We ran r2SCAN on KGd(SeO4)2 (space group P-3m1) and found that its θCW is -0.63 K.
When a calcium-site vacancy (V_{Ca}) in breyite (CaSiO3) (space group P-1) (Wyckoff position 2i (0.41, 0.77, 0.35)) is calculated with HSE06, the zero-phonon line (ZPL) for electron capture at q = -1 is 5.11 eV, the relaxation energy E_rel (electron capture, initial charge -1) is 1.49 eV, the average phonon energy for electron capture in charge state -1 is 83 meV, the Huang–Rhys factor (lower bound) for electron capture in the -1 charge state is 18.0, the classical barrier height Eb for radiationless electron capture at defect charge -1 is 2.21 eV and the emission peak energy for radiative electron capture in charge state -1 is 3.63 eV.
We ran r2SCAN+rVV10 on a-Zr0.69Mg0.31O1.69 (remark: a learned potential made the glass; this method failed its lab check; its conductivities tend to be low) and found that its Allen–Feldman thermal conductivity κAF at T = 100 K is 0.507 W/(m·K), its Allen–Feldman thermal conductivity κAF at T = 150 K is 0.738 W/(m·K), its Allen–Feldman thermal conductivity κAF at T = 200 K is 0.901 W/(m·K), its Allen–Feldman thermal conductivity κAF at T = 250 K is 1.01 W/(m·K), its Allen–Feldman thermal conductivity κAF at T = 400 K is 1.18 W/(m·K) and its Allen–Feldman thermal conductivity κAF at T = 500 K is 1.23 W/(m·K).
When MnFeSn2 (space group P4/mmm) is calculated with PBEsol+DMFT (remark: not the ground state), the largest screened d-shell local moment in the paramagnetic phase is 1.974 μB, the largest equal-time local magnetic moment of any d shell is 2.648 μB and the quasiparticle mass enhancement 1/Z is 3.148.
We ran r2SCAN+U on Ag2Co3F8 (space group C2/m) and found that its VBM offset between the two spin channels is 0.16 eV and its conduction band edge splitting ΔEc between spin channels is 0.15 eV.
We ran r2SCAN+rVV10 on a-Ge–Sb–Se (25 at.% Ge, 25 at.% Sb and 50 at.% Se) (remark: a learned potential made the glass; this method failed its lab check; its conductivities tend to be low) and found that its diffuson thermal conductivity (Allen-Feldman) at 300 K is 0.169 W/(m·K) and its α(300 K) is 0.122 mm²/s.
When NaNpCl5 (space group C2/c) is calculated with r2SCAN+rVV10 shifted to the HSE06 gap, the n(0) is 1.73, the clamped-ion dielectric permittivity ε(∞) is 2.98, the optical constant n at 589 nm is 1.76, the long-wavelength Δn is 0.078, the refractive-index anisotropy at 589 nm is 0.085 and the Abbe coefficient is 28.
We ran WC on Nb10CuAg (space group Cmmm) (SL with (m, n) = (1, 1)) and found that its density of states N(E) averaged over approximately EF ± 0.4 eV is 1.010 states/eV per atom.
When NdTl3 (space group Pm-3m) is calculated with r2SCAN, the reflectance at a wavelength of 450 nm is 59 %, the reflectance at a wavelength of 550 nm is 71 %, the reflectance at a wavelength of 633 nm is 72 % and the reflectance at a wavelength of 650 nm is 71 %.
When RbSn3As3 (space group Pnma) is calculated with Boltzmann equation in r2SCAN+rVV10, the coherence fraction κC/(κP + κC) at 300 K from r2SCAN BTE calculations is 5.51 %, the r2SCAN+rVV10 anisotropy ratio (max/min) of the lattice thermal conductivity at 300 K is 7.81, the lowest directional κL at 300 K (r2SCAN+vdW) is 0.45 W/(m·K), the average frequency-normalised phonon broadening at 300 K from r2SCAN including dispersion interactions is 1.1 % and the average κL at 300 K (BTE, r2SCAN) is 1.61 W/(m·K).
In experiments on Mg2SiO4 (forsterite, Pnma), the thermal conductivity is 3.46 W/(m K) (ceramic). We ran r2SCAN on Mg2SiO4 (space group Cmc21) (300 K) and found that its lattice component of thermal conductivity (κl) is 9.9 W/(m·K), its isotopically pure lattice thermal conductivity is 10 W/(m·K), its lattice thermal conductivity κL for 100 nm grains is 7.4 W/(m·K), its lattice thermal diffusivity αL is 3.1 mm²/s, its isochoric heat capacity per unit volume is 3.21 MJ/(m³ K) and its Cv-weighted anharmonic phonon linewidth as % of frequency is 2.3.
We ran r2SCAN on CaSeO4 (space group Cmce) and found that its compression modulus is 68 GPa.
We ran HSE06 on Ba4SnBr10 (space group I4/m) and found that its CBM effective mass is 1.37 m0.
We ran r2SCAN on ZrTaCo (space group Fmmm) and found that its unit-cell parameter a is 5.186 Å, its lattice constant b is 8.536 Å, its length of lattice vector c is 8.969 Å, its ρ is 11.08 g/cm3, its avg. NN distance rNN is 2.631 Å and its average distance d_avg from Zr to the 15 nearest atoms is 3.052 Å.
We ran r2SCAN+rVV10 on CsYbSe2 (space group P63/mmc) and found that its main component Vzz of the EFG tensor at Cs is -15.7 ×10²¹ V/m², its quadrupole asymmetry parameter for cesium is 0.01, its magnitude of e²qQ/h at the Cs site is 1.30 MHz, its highest-frequency Cs NQR line is 0.279 MHz, its main component Vzz of the EFG tensor at Se is 2.67 ×10²¹ V/m² and its quadrupole asymmetry parameter for selenium is 0.08.
We ran r2SCAN+rVV10 on C22H18CoN2O10 (space group P-1) and found that its E above hull is 185 meV per atom, its cohesive energy is 5.23 eV per atom and its ρ is 1.86 g/cm3.
We ran r2SCAN+rVV10 on orthorhombic NiSi (001)/monoclinic InNbO4 (010) and found that its shortest interfacial contact distance is 1.69 Å and its interfacial dipole is 1.28 eV.
When NaCaSiO3(OH) (space group P21) is calculated with r2SCAN, the pressure coefficient of the band gap dE_g/dP is 67.5 meV/GPa, the computed ∂Eg/∂(ln V) is -5.90 eV, the computed direct band gap deformation potential ∂Eg,dir/∂ln V is -5.90 eV and the B is 87.4 GPa.
When PbSe0.5Te0.5 (alloy, Fm-3m) is measured, the band gap is 0.3 eV (300 K, optical gap). We ran SCAN0 on Pb2SeTe (space group Pmc21) and found that its computed direct band gap is 2.309 eV.
When ZrS3 (space group P21/m) (uniaxial strain ε = +3% along [010]) is calculated with GFN1-xTB (tight binding) (remark: doubtful: it relaxed to a cell whose proportions differ from the given one's by over 8%), the cell volume per atom is 19 Å^3/atom.
When Y2In4O9 (space group Cm) (biaxial ε∥ = -1%, (001) plane) is calculated with PBEsol, the cell volume per atom is 13 Å^3/atom.
We ran HSE06 on N on O's site in Pb4Zr3TiO12 (space group P1) (site 1a at 0.03 0.38 0.02) (remark: further charges may be stable) and found that its (1-/3+) level relative to the valence band maximum is 1.35 eV and its (1-/3+) level's depth below the conduction band minimum is 2.62 eV.
When n-type conduction in Ca2AgScTe4 (space group P2/m) is calculated with r2SCAN+SOC (remark: The undoped crystal's own electrons and holes change the coefficient by 10 μV/K or more up to 10¹⁹ per cm³ at 600 K and up to 10²⁰ at 900 K, and the second set's often at heavier doping and lower temperature too. Those values hang on the gap, and on giving electrons and holes the same relaxation time. r2SCAN usually makes a gap too narrow. HSE06 gives these bands a gap of 0.77 eV), the (S²σ/τ)_max at T = 300 K is 8.4 ×10¹⁰ W/(m K² s), the (S²σ/τ)_max at T = 600 K is 16 ×10¹⁰ W/(m K² s) and the (S²σ/τ)_max at T = 900 K is 23 ×10¹⁰ W/(m K² s).
When Ti3FeNi2 (space group P4/mmm) is calculated with r2SCAN, the absorption cross section per particle volume (C_abs/V) for a small sphere immersed in water, 400 to 700 nm is 11 μm²/μm³ and the absorption cross section per particle volume (C_abs/V) for a small sphere immersed in water, 700 to 1350 nm is 7.0 μm²/μm³.